cubic Co5NiSe8 in F-43m, no. 216 by PBEsol+DMFT → calculated energy gap 0.00 eV
hexagonal KInO2 in P63/mmc, no. 194, -1% (11-20) biaxial strain by HSE → calculated energy gap 3.78 eV
monoclinic CsAuTeSe2 in C2/c, no. 15 by HSE12 → calculated energy gap 2.32 eV
trigonal MnFeF6 in P-3, no. 147 by HSE → calculated energy gap 3.29 eV
trigonal MgCu5S5Se in P3m1, no. 156, +1.5% (0001) biaxial strain by HSE03 → calculated energy gap 0.00 eV
orthorhombic RuIrO4 in Cmmm, no. 65 by HSE → calculated energy gap 0.26 eV
orthorhombic PbGe3O8 in Cmmm, no. 65 by HSE → calculated energy gap 2.20 eV
tetragonal ScTiPt2 in P4/mmm, no. 123 by r²SCAN → calculated energy gap 0.00 eV
Ni2CuGe3 in Cmmm by r²SCAN → calculated energy gap 0.00 eV
KTiO(OH)3 in R-3c by HSE → calculated energy gap 6.74 eV
rhombohedral Pt2NiAl3 in R3m, no. 160, +0.5% (11-20) biaxial strain by r²SCAN → calculated energy gap 0.00 eV
cubic Cs2CdZnF6 in Fm-3m, no. 225 by r²SCAN → calculated energy gap 4.18 eV
AuGeF6 in P-1 by HSE → calculated energy gap 3.18 eV
PbMgCdF6 in P-31c by HSE → calculated energy gap 5.63 eV
orthorhombic C4H12Si in Pnma, no. 62 by HSE → calculated energy gap 7.21 eV
K3VO4 in I-42m by r²SCAN → calculated energy gap 4.20 eV
orthorhombic Ba2InP2 in Cmc21, no. 36 by HSE → calculated energy gap 0.00 eV
monoclinic C6H2BrF3 in Pc, no. 7 by r2SCAN+rVV10 → calculated energy gap 4.46 eV
BaLa2SnO6 in R3, +1.5% uniaxial strain along [0001] by HSE → calculated energy gap 4.74 eV
ilmenite-type NiMnO3 in R-3, no. 148 by r2SCAN+U → calculated energy gap 2.22 eV; vs expt.: NiMnO3 (rhombohedral, R-3): band gap 2.2 eV (nanostructure, UV-visible absorption)
monoclinic C10H14N2O4Se in P21, no. 4 by HSE → calculated energy gap 4.03 eV
orthorhombic Na3Lu(CO3)3 in Ama2, no. 40 by HSE → calculated energy gap 6.93 eV
monoclinic BeNiGe2O6 in C2/c, no. 15 by HSE → calculated energy gap 4.82 eV
tetragonal CdGaBO4 in I-4, no. 82 by HSE → calculated energy gap 4.28 eV